Simulation summary

CoNbO12Ta2Ti2 (Cmm2, No. 35) by r²SCAN => volume per atom 11.2 Å³ per atom
AlB4N5 (R3m, No. 160), at 5 GPa by GFN1-xTB (tight binding) => volume per atom 6.8 Å³ per atom
Al2IrPt2 (P-3m1, No. 164), at 5 GPa by PET-OMAD-S (machine-learned potential) => volume per atom 14.6 Å³ per atom
S6SnTaTi (P3m1, No. 156) by r2SCAN+D3(BJ) => volume per atom 20.5 Å³ per atom
Ge3Ni2Sc2 (Cmcm, No. 63) by r²SCAN => volume per atom 15.7 Å³ per atom
C2ErNi (Amm2, No. 38) by r²SCAN => volume per atom 11.7 Å³ per atom
Ni6Pd2SbSn3 (Pmm2, No. 25), -0.5% uniaxial strain along [001] by r2SCAN+rVV10 => volume per atom 15.9 Å³ per atom
Al4Ru6TiW (Pmma, No. 51), 2 + 2 superlattice by PET-MAD-S 1.6 (machine-learned potential) => volume per atom 13.8 Å³ per atom
CoHPO4·H2O (R-3, No. 148) by r2SCAN+U => volume per atom 9.4 Å³ per atom
CaGeI6Rb2 (Fm-3m, No. 225) by r2SCAN+rVV10 => volume per atom 43.0 Å³ per atom
Pt2Si2Sn (P6_3/mmc, No. 194) by r2SCAN+SOC => volume per atom 17.6 Å³ per atom
Cs2KPBr6 (P21/c) by r2SCAN+rVV10 => volume per atom 35.5 Å³ per atom
Fe3In16Sc4 (P4/mmm, No. 123) by r²SCAN => volume per atom 21.9 Å³ per atom
Ga2Rh5SbY2 (P4/mbm, No. 127) by r²SCAN => volume per atom 17.1 Å³ per atom
CaGeN (P4/nmm), +1% uniaxial strain along [001] by r²SCAN => volume per atom 16.0 Å³ per atom
LiTa3O8 (C2/c) by r²SCAN => volume per atom 11.5 Å³ per atom; vs expt.: volume = 11.41 Å³/atom (diffraction)
Ca2LuO8Y3 (Cm, No. 8) by r²SCAN => volume per atom 14.0 Å³ per atom
L12 AlCu3 by r²SCAN => volume per atom 12.1 Å³ per atom
CsCl-type AgY by r²SCAN => volume per atom 23.8 Å³ per atom; vs expt.: volume = 23.52 Å³/atom (diffraction)
Sr4TiGeO8 (Cmmm) by r²SCAN => volume per atom 13.3 Å³ per atom
CdxZn1−xSe (x = 0.886) (F-43m, No. 216), configurationally random alloy by r2SCAN+rVV10 => volume per atom 27.6 Å³ per atom
Ca5Ga2Ge5 (C2/m, No. 12) by r²SCAN => volume per atom 23.8 Å³ per atom
InSc2Y (I-4m2, No. 119) by r²SCAN => volume per atom 25.2 Å³ per atom
ZrTe3Se (Ama2) by HSE => volume per atom 30.1 Å³ per atom
Co2KSe2 (I4/mmm, No. 139), no spin by r²SCAN => volume per atom 19.0 Å³ per atom
Al3IrRh2Zr3 (P-62m, No. 189) by r²SCAN => volume per atom 17.2 Å³ per atom
F6In2ScTl (R-3, No. 148) by r²SCAN => volume per atom 18.7 Å³ per atom
BiCu2LaO2Se2 (P4mm, No. 99), +1.5% biaxial strain in the (100) plane by HSE => volume per atom 18.1 Å³ per atom
CeInNa2Se4 (P2/m, No. 10) by r2SCAN+rVV10 => volume per atom 25.6 Å³ per atom
Ag2NiO4Pd (P2/m, No. 10) by r2SCAN+U => volume per atom 12.5 Å³ per atom
CoCuInZr (F-43m, No. 216) by r²SCAN => volume per atom 16.1 Å³ per atom
Y4Cu5Zn3 (Pm) by r²SCAN => volume per atom 18.3 Å³ per atom